Calculated properties

| compound | symmetry | system | theory | remark | result | experiment |
|---|---|---|---|---|---|---|
| TiWB<sub>2</sub>O<sub>8</sub> | I-4m2 | - | r²SCAN | - | density 6.26 g/cm³; energy above competing phases 40 meV/atom; cohesive energy 6.60 eV/atom | - |
| Ti<sub>2</sub>VC<sub>3</sub> | I4/mmm | - | DFT-LDA | - | lowest optical phonon at the zone centre (negative if imaginary) 264.9 cm⁻¹ | - |
| Co<sub>3</sub>SeS<sub>5</sub> | Pmn2<sub>1</sub> | - | r²SCAN | - | net moment 0.33 μB per atom | - |
| HfTa<sub>2</sub>C<sub>3</sub> | I4/mmm | - | PET-OMAD-S (machine-learned potential) | - | energy of formation -0.82 eV per atom | - |
| PmMgAg<sub>2</sub> | R-3m | - | r²SCAN | 4f moments left out | net moment 0.00 μB per atom | - |
| KYS<sub>2</sub> | R-3m | - | PBEsol on HSE06 bands+SOC | - | electron mobility at 300 K (mean over directions) 35.26 cm²/(V s); electron mobility at 300 K (in the basal plane) 38.83 cm²/(V s); electron mobility at 300 K (along c) 28.11 cm²/(V s) | - |
| (S<sub>4</sub>)(PF<sub>6</sub>)<sub>2</sub> | P-1 | - | r²SCAN | - | volume 16.5 Å³ per atom | - |
| Na3TlCl4 | Pm-3m | - | r²SCAN | - | energy of formation -1.79 eV per atom | - |
| LiAgZnF<sub>6</sub> | P-31c | - | r²SCAN | - | volume 11.3 Å³ per atom | - |
| LiWF5 | P4/n | - | r2SCAN+U | - | density 4.97 g/cm³ | - |
| rhombohedral lead zirconate | R3c | - | HSE | - | theoretical least direct gap 4.13 eV | - |
| MnFeOF<sub>4</sub> | C2/c | - | r2SCAN+U | - | largest atomic moment 4.02 μB; magnetisation 0.14 T; lead of parallel spins over the best other order -72 meV per magnetic atom | - |
| Sr<sub>2</sub>UN<sub>3</sub>Br | P-6m2 | temperature: 300 | Boltzmann equation in r2SCAN | - | mean lattice thermal conductivity at 300 K by the Boltzmann equation in r2SCAN 5.26 W/(m K); lattice thermal conductivity in r2SCAN at 300 K in the worst direction 2.08 W/(m K); ratio of the lattice thermal conductivity in r2SCAN at 300 K in the best direction to that in the worst 3.3; mean width of the phonons, as a share of their frequency, in r2SCAN at 300 K 1.6 %; share of the lattice thermal conductivity that is tunnelling between modes at 300 K by the Boltzmann equation in r2SCAN 2 % | - |
| NiFe<sub>3</sub>V<sub>2</sub>O<sub>8</sub> | C2/m | - | r²SCAN | - | largest atomic moment 3.76 μB; magnetisation 0.64 T; size of the spin polarisation at Fermi level 100 %; lead of parallel spins over the best other order -208 meV per magnetic atom | - |
| B2 ScRu | Pm-3m | - | GGA-PBE | doubtful: it includes the strain energy of another functional's geometry | energy of formation -0.51 eV per atom | formation enthalpy -89 kJ/mol (by direct synthesis calorimetry) |
| K<sub>2</sub>Ir<sub>4</sub>BP<sub>3</sub> | P4mm | - | r²SCAN | - | volume 19.6 Å³ per atom | - |
| CsF3 | Pnnm | - | B3LYP | - | volume 26.9 Å³ per atom | - |
| WTaCSi | P3m1 | - | r²SCAN | - | resistivity times mean free path, ρλ (in the basal plane) 12.13 10⁻¹⁶ Ω m²; resistivity times mean free path, ρλ (along c) 11.84 10⁻¹⁶ Ω m² | - |
| Rb<sub>4</sub>Pb<sub>3</sub>Sn | P-43n | - | HSE | - | theoretical least direct gap 1.01 eV | - |
| ZrSiC<sub>2</sub> | R3m | - | GLLB-SC | - | hole mass (harmonic mean over directions) 1.022 m_e | - |
| lead bromide | Pnma | 2D sheet, 1L nanosheet | r2SCAN+rVV10 | - | cleavage energy 0.15 J/m² | - |
| SnSe containing 10^19.3 Na atoms/cm³, grown at 300 °C and anion richness 1 (0 = anion-poor, 1 = anion-rich) | - | - | VASP (PBEsol with hybrid band edges) | - | log10 of the holes per cm³ 19.30; log10 of the compensating charge per cm³ 13.35; supersaturation -0.0295 eV | - |
| Fe4HfN5 | R3m | - | r²SCAN | - | density 6.91 g/cm³; cohesive energy 5.39 eV/atom; states at Fermi level 0.093 per eV per atom | - |
| vacancy-ordered double perovskite cesium hexachloroplatinate | Fm-3m | - | HSE | - | theoretical band gap 3.42 eV | optical gap 2.16 eV (powder) |
| KCuS | P4/nmm | - | r2SCAN+rVV10 | - | density 3.76 g/cm³; cohesive energy 3.47 eV/atom | - |
| lithium hydride | Fm-3m | - | r2SCAN+D4 | - | net moment 0.00 μB per atom | - |
| NaInGe<sub>2</sub>O<sub>6</sub> pyroxene | - | - | a calculation of effective masses (r2SCAN on HSE06's structure, without spin-orbit coupling) | - | hole mass in the lightest direction 2.58 mₑ; hole mass in the heaviest direction 10.06 mₑ; holes' distance to the next band at their edge 0.17 eV; electrons' least distance to the next band, among the states near their edge 2.78 eV; holes' least distance to the next band, among the states near their edge 0.06 eV; distance from the electrons' edge to the other spin's 0.00 eV | - |
| Li<sub>3</sub>Cu<sub>4</sub>CoO<sub>8</sub> | C2/m | - | r²SCAN | - | energy of formation -1.23 eV per atom | - |
| TaNbMoP<sub>3</sub> | P3m1 | - | GGA-PBEsol | - | lowest optical phonon at the zone centre (negative if imaginary) 145.2 cm⁻¹; resistivity from phonons at 300 K (in the basal plane) 23.76 μΩ cm; resistivity from phonons at 300 K (along c) 25.85 μΩ cm; electron-phonon coupling constant λ 0.268; electrons' mean free path at 300 K 8.772 nm | - |
| Zr<sub>2</sub>PTe<sub>2</sub> | P-3m1 | - | r2SCAN+rVV10 | - | energy of formation -1.28 eV per atom | - |
| AgMnCl<sub>3</sub> | Pm-3m | - | r2SCAN+U+rVV10 | - | energy of formation -0.97 eV per atom | - |
| KCuSnSe<sub>3</sub> | P222<sub>1</sub> | - | r²SCAN | - | mean electron mass 0.20 electron masses | - |